First-principles data

formula; space group; case; functional; remark; computed Eg [eV]; experimental value
Ti4Nb3(001) surface; I4/mmm, no. 139; film 11.1 angstroms in thickness; HSEsol; -; 0.00; -
Ti3B2O; C2/m, no. 12; -; HSE12s; -; 0.00; -
Gd2Rh3Al; R-3m, no. 166; -; M06-SX; -; 0.00; -
Ti3V5O16; Cm; -; HSE06; -; 2.18; -
Ba2GaSbO6; Fm-3m; -; r2SCAN; -; 1.15; -
ordered Pb2CdSe1.5S1.5; Pmmm, no. 47; superlattice with a 1 + 1 repeat; HSE06; -; 0.91; -
Cs2TeI6; Fm-3m; on the r2SCAN+rVV10 structure; HSE06; -; 1.76; optical gap = 1.59 eV (UV-vis reflectance)
NiPtPd4Tl2; Cmmm, no. 65; -; PBEsol+DMFT; -; 0.00; -
Mg2Zn3CdS2Se4; P1, no. 1; -; HSE06; -; 2.85; -
Sc2ZrO5; Cmcm, no. 63; -; DD-RSH-CAM with spin-orbit coupling; -; 7.83; -
FeNiRh4; Pmmm, no. 47; -; HSE06; -; 0.00; -
Ba2TbInS5; Cmc21, no. 36; -; r2SCAN+rVV10; 4f levels left out; 2.12; -